Computed values

formula, symmetry, system, method, remark, result, observed
P212121 KAs(001) on Pm-3m BaSnO3(100), -, -, r2SCAN+rVV10, -, work of separation 1.07 J m⁻²; shortest interatomic distance across the interface 2.63 Å; dipole potential step across the interface -2.13 eV, -
La₃Rh₇Ir₂, R3̄m, -, r2SCAN meta-GGA, -, occupation n_5d per Ir atom 7.9; normalized first moment of the occupied Ir 5d projected density of states about EF -2.72 eV, -
GeSi₇, R3m, -, HSE06 hybrid DFT, -, calculated smallest valence-to-conduction band separation at the same k-point 1.99 eV, -
SbSeO, C2, -, HSE06+D3(BJ), -, calculated Eg^dir 1.803 eV; mh* (harmonic average over directions) 0.628 mₑ, -
Mg₃Rh₄Bi, R3̄m, -, r2SCAN meta-GGA, -, bare plasma frequency ωpl 4.01 eV; root-mean-square Fermi velocity 6.21 ×10⁵ m/s; interconnect figure of merit ρλ 22.1 ×10⁻¹⁶ Ω m²; smallest principal plasma frequency 3.93 eV; highest plasma frequency ωp in any direction 4.17 eV; ρλ product along the best axis 21.2 ×10⁻¹⁶ Ω m², -
SrPH, R3m, -, DFT (PBEsol), -, elastic Debye temperature θD 334.2 K, -
VPd₉In₂, P4/mmm, -, r2SCAN meta-GGA, -, average Bader charge of V 1.31 e; average Bader charge of Pd -0.33 e; average Bader charge of In 0.83 e, -
Rh4Cu2In2BC, I4/mmm, -, HSE06 hybrid DFT, -, density of states within about 0.2 eV of the Fermi energy 0.185 states/eV per atom, -
PdSeO₄, C2/c, "F-for-O substitution, site 8f at 0.18 0.08 0.78", DD-RSH-CAM, further charges may be stable, transition level ε(0/−1) measured from the VBM 2.47 eV; transition level ε(0/−1) measured down from the CBM 3.11 eV, -
Zr4MnZn3, P4/mmm, -, r2SCAN meta-GGA, -, zirconium 4d density of states at the Fermi energy per eV per zirconium atom 0.65; manganese 3d density of states at the Fermi energy per eV per manganese atom 0.87; zinc 3d density of states at the Fermi energy per eV per zinc atom 0.008, -
UTaB4, P6/mmm, -, r2SCAN meta-GGA, -, bare plasma frequency ωpl 3.57 eV; root-mean-square Fermi velocity 3.78 ×10⁵ m/s; interconnect figure of merit ρλ 17.0 ×10⁻¹⁶ Ω m²; smallest principal plasma frequency 2.50 eV; highest plasma frequency ωp in any direction 4.00 eV; ρλ product along the best axis 13.5 ×10⁻¹⁶ Ω m², -
Ga2VSe4, P-3m1, -, HSE06 hybrid DFT, -, calculated smallest valence-to-conduction band separation at the same k-point 1.17 eV, -
MgZn3O4, Cm, -, r2SCAN meta-GGA, -, conduction-band effective mass 0.26 mₑ, -
AlGaN (Al fraction 0.25)/aluminum nitride heterojunction grown on GaN(0001), -, -, HSE06 with spin–orbit coupling, this method failed a lab check: barrier for holes, valence band step from AlN to Al₀.₂₅Ga₀.₇₅N 0.301 eV, -
KZnIn₆, P4/mmm, -, r2SCAN meta-GGA, -, closest In–In contact distance 2.83 Å; Zn–In nearest-neighbor distance 2.90 Å; K–In nearest-neighbor distance 3.79 Å, -
MgB9N, R-3m, -, r2SCAN meta-GGA, -, specific heat capacity at 300 K 0.951 J/g·K, -
Ta₉Nb₂, C2/m, -, r2SCAN meta-GGA, -, DOS(EF) (with SOC) 1.28 per eV per atom; cohesive energy with SOC 7.30 eV atom⁻¹, -
Cr₄Ir₅Zn, P4/mmm, -, r2SCAN meta-GGA, -, largest sphere-integrated spin magnetic moment 2.63 μB, -
CsLiHgTe₂, I4̄m2, "Ba-for-Cs substitution, in the growth that favours it most", r2SCAN+rVV10 with HSE06 band edges, -, E_form (EF at midgap) 0.53 eV, -
4H-SiC, -, complex formed by the O interstitial and a B-for-Si substitution, HSE06 hybrid DFT, B_Si–O_i(+1) can rearrange into a lower defect; B_Si–O_i can rearrange into a lower defect, "E_bind (p-type limit, EF = Ev, energy cost of separating the pair) 2.27 eV", -
Ba2GeTe2Se2, P21/m, electrons, HSE06 with spin–orbit coupling, -, thermoelectric power at 900 K and a carrier density of 1e+18 cm⁻³ -634 uV/K; thermoelectric power at 900 K and a carrier density of 1e+19 cm⁻³ -436 uV/K; thermoelectric power at 900 K and a carrier density of 1e+20 cm⁻³ -240 uV/K; thermoelectric power at 900 K and a carrier density of 1e+21 cm⁻³ -79 uV/K, -
Ti₃Ta₃Ge₄, Amm2, -, r2SCAN meta-GGA, -, atomic volume 16.1 Å3/atom, -
BaCo₂Sn₄O₁₁, C2/c, -, r2SCAN+U, -, splitting between the top valence band and the next same-spin band 0.06 eV, -
TaRu₅, Cmmm, -, r2SCAN meta-GGA, -, bare plasma frequency ωpl 5.75 eV; root-mean-square Fermi velocity 4.47 ×10⁵ m/s; interconnect figure of merit ρλ 7.20 ×10⁻¹⁶ Ω m²; smallest principal plasma frequency 4.82 eV; highest plasma frequency ωp in any direction 6.34 eV; ρλ product along the best axis 6.07 ×10⁻¹⁶ Ω m², -
C14H14ClNO4, Cc, -, r2SCAN+rVV10, -, H–N nearest-neighbor distance 1.03 Å; C–H nearest-neighbor distance 1.08 Å; C–O nearest-neighbor distance 1.21 Å; C–N nearest-neighbor distance 1.32 Å; closest C–C contact distance 1.39 Å; C–Cl nearest-neighbor distance 1.74 Å, -
Mn3InGaAs4, P-42m, -, r2SCAN+rVV10, -, density 5.23 g/cm3; decomposition energy ΔEd (compound minus competing phases) 119 meV per atom; cohesion energy 3.44 eV atom⁻¹; DOS at EF 0.07 per eV per atom, -
Sr₂Ca₂Ni₃C₅, C2/m, -, r2SCAN meta-GGA, -, elastic stiffness C11 131 GPa; elastic stiffness C12 32.1 GPa; elastic stiffness C13 85.9 GPa; elastic stiffness C22 159 GPa; elastic stiffness C23 44.0 GPa; elastic stiffness C33 116 GPa, -
AuSiAs, C2, -, r2SCAN with spin–orbit coupling, "The undoped crystal's own electrons and holes change the coefficient by 10 μV/K or more up to 10¹⁸ per cm³ at 600 K and up to 10¹⁹ at 900 K, and the second set's often at heavier doping and lower temperature too. Those values hang on the gap, and on giving electrons and holes the same relaxation time. r2SCAN usually makes a gap too narrow. HSE06 gives these bands a gap of 0.78 eV", 300 K undoped thermopower along the axis of third-highest σ 353 uV/K; 600 K undoped thermopower along the axis of third-highest σ -432 uV/K; 900 K undoped thermopower along the axis of third-highest σ -274 uV/K, -
La₅Ti₂O₁₂, C2/m, -, HSE06 hybrid DFT, -, calculated band gap in one spin channel 4.56 eV, -
Ca₅Ge₃O₁₁, P1̄, "Li-for-Ca substitution, site 2i at 0.07 0.45 0.75", r2SCAN with HSE06 band edges, -, "ZPL energy for electron capture by the 0 charge state 3.75 eV; dFC (electron capture, initial charge state 0) 1.30 eV; mean phonon energy Eph for capture of an electron by the 0 charge state 53 meV; lower bound on the Huang–Rhys factor S for electron capture in charge state 0 24.4; classical electron capture barrier ΔEb (initial charge 0) 1.16 eV; vertical emission energy for radiative electron capture by the 0 state 2.45 eV", -
Al, P6/mmm, -, EAM (force field), -, atomic volume 17.9 Å3/atom, Al (Fm-3m): volume 16.60 Å³/atom (diffraction)
IrPd, Pmmn, -, r2SCAN meta-GGA, -, atomic volume 14.5 Å3/atom, -